DFT results

With r²SCAN, we obtain for CuSbOS (P4/nmm) a nearest neighbours (Sb–O) of 2.25 Å and a nearest neighbours (Cu–S) of 2.39 Å.

With r²SCAN, we obtain for Ag₂MgS₄Ti (I4̄) a volume of 22.7 Å³ per atom.

With r²SCAN, we obtain for Y replacing Sc in Ge₂Ni₂Sc (I4/mmm) (1/5 substitution) a lattice constant a of 3.929 Å, a lattice constant c of 9.781 Å, a mean distance from the doped site to its 16 nearest neighbours of 3.095 Å and a change in volume per atom of 1.474 %.

With r²SCAN with HSE06 band edges, we obtain for antisite Ti on the Zn sublattice in ordered inverse spinel zinc orthotitanate (Wyck. 4a, frac. coords. 0 0.24 0) (remark: further charges may be stable) a zero phonon line (hole capture at charge +1) of 3.24 eV, a relaxation energy (hole capture at charge +1) of 0.88 eV, a mean phonon energy (hole capture at charge +1) of 67 meV, a lower bound on the Huang Rhys factor (hole capture at charge +1) of 13.2, a classical barrier to nonradiative capture (hole capture at charge +1) of 1.59 eV and an emission peak if radiative (hole capture at charge +1) of 2.36 eV.

With r²SCAN shifted to the HSE06 gap, we obtain for HgS₃Zn₂ (Fdd2) a calculated onset above band gap of 0.03 eV, an onset of direct absorption at 10 per μm of 3.22 eV, a direct absorption at 589 nm of 0.00 per μm and an efficiency of an ideal solar cell 0.5 μm thick by direct absorption of 19.3 %.

Calculations on Pt5AsSe3 (P21) with r²SCAN yield a density of 12.72 g/cm³, a cohesive energy of 4.70 eV/atom and a states at Fermi level of 0.323 per eV per atom.

With HSE06, we obtain for AsCdGaS (I2₁2₁2₁) a calculated least direct gap of 1.47 eV.

Calculations on CdTe₂Zn (P4̄m2) (temperature: 300) with Boltzmann equation in the hybrid HSE06 yield a mean lattice thermal conductivity at 300 K by the Boltzmann equation in HSE06 of 6.47 W/(m K), a lattice thermal conductivity in its worst direction at 300 K by the Boltzmann equation in HSE06 of 5.88 W/(m K), a ratio of the best direction's lattice thermal conductivity to the worst's at 300 K by the Boltzmann equation in HSE06 of 1.15 and a mean width of the phonons, as a share of their frequency, at 300 K by the Boltzmann equation in HSE06 of 1.30 %. In experiments on Cd0.5Zn0.5Te (alloy, F-43m), the thermal conductivity is 2.473 W/(m K) (295 K, photopyroelectric diffusivity and effusivity).

Calculations on AuAlS2 (Pccm) with r²SCAN+rVV10 shifted to the HSE06 gap yield a calculated onset above band gap of 0.47 eV, an onset of direct absorption at 10 per μm of 2.86 eV, a direct absorption at 589 nm of 0.00 per μm and an efficiency of an ideal solar cell 0.5 μm thick by direct absorption of 9.1 %.

Calculations on Ni2RhCu6 (P-6m2) with r²SCAN yield a nearest neighbours (Cu–Cu) of 2.38 Å, a nearest neighbours (Ni–Cu) of 2.49 Å and a nearest neighbours (Rh–Rh) of 2.53 Å.

Calculations on F₆Mn₂V (P4₂/mnm) with r²SCAN+U yield an energy above hull of 2 meV/atom and a density of 3.91 g/cm³.

Calculations on Ag2MgSiSe4 (Pmn21) with r²SCAN+rVV10 yield a density of 4.91 g/cm³, an energy above competing phases of 37 meV/atom and a cohesive energy of 3.56 eV/atom.

With r²SCAN+rVV10, we obtain for a PtSi (101)/cubic La₂O₃ (110) junction a shortest distance across of 1.63 Å and an interface dipole of 2.18 eV.

With r²SCAN+rVV10, we obtain for IrLa₃Sb (Pnma) an energy of formation of -1.00 eV per atom.

Calculations on Na3EuF7 (Cm) with r²SCAN yield an other spins edge below the valence band top of 0.15 eV and an other spins edge above the conduction band bottom of 3.85 eV.

Calculations on IrSSi (P2₁/c) with r²SCAN yield a Frohlich binding (hole) of 9 meV and a Frohlich binding (electron) of 16 meV.

With r²SCAN, we obtain for Au₇Ga₂Zn₂ (C2/m) an interband ε2 (0.5 eV) of 86, an interband ε2 (0.75 eV) of 74, an interband ε2 (1 eV) of 53, an interband ε2 (1.25 eV) of 36, an interband ε2 (1.5 eV) of 32 and an interband ε2 (2 eV) of 20.

Calculations on C25H20N2O8 (P1) with r²SCAN+rVV10 shifted to the HSE06 gap yield a calculated onset above band gap of 0.40 eV, an onset of direct absorption at 10 per μm of 3.91 eV, a direct absorption at 589 nm of 0.00 per μm and an efficiency of an ideal solar cell 0.5 μm thick by direct absorption of 3.0 %.

Calculations on Ca₃In₂Y (Pmc2₁) with r²SCAN yield an elastic constant (C44) of 14.7 GPa, an elastic constant (C55) of 29.0 GPa and an elastic constant (C66) of 25.1 GPa.

With r²SCAN, we obtain for padmaite (BiPdSe) a resistivity at 300 K of 50.0 μΩ cm.

With r²SCAN+rVV10 with HSE06 band edges, we obtain for N replacing Se in Hg₂P₂Se₆ (C2/c) (frac. coords [0.13, 0.2, 0.61], Wyckoff symbol 8f) (remark: further charges may be stable) a unpaired electrons (charge 0) of 1 and a unpaired electrons (charge -1) of 0.00.

With r²SCAN, we obtain for the (100) V-phase AlSc₂Si₂ surface a work function of 4.26 eV.

Calculations on Se₃Ta₄Te₅ (Cm) with r²SCAN+D3(BJ) yield a volume of 25.4 Å³ per atom.

Calculations on interstitial H in B6As (R-3m) (in the growth that favours it most) with r²SCAN with HSE06 band edges yield a formation energy with Fermi level in mid gap of 1.85 eV.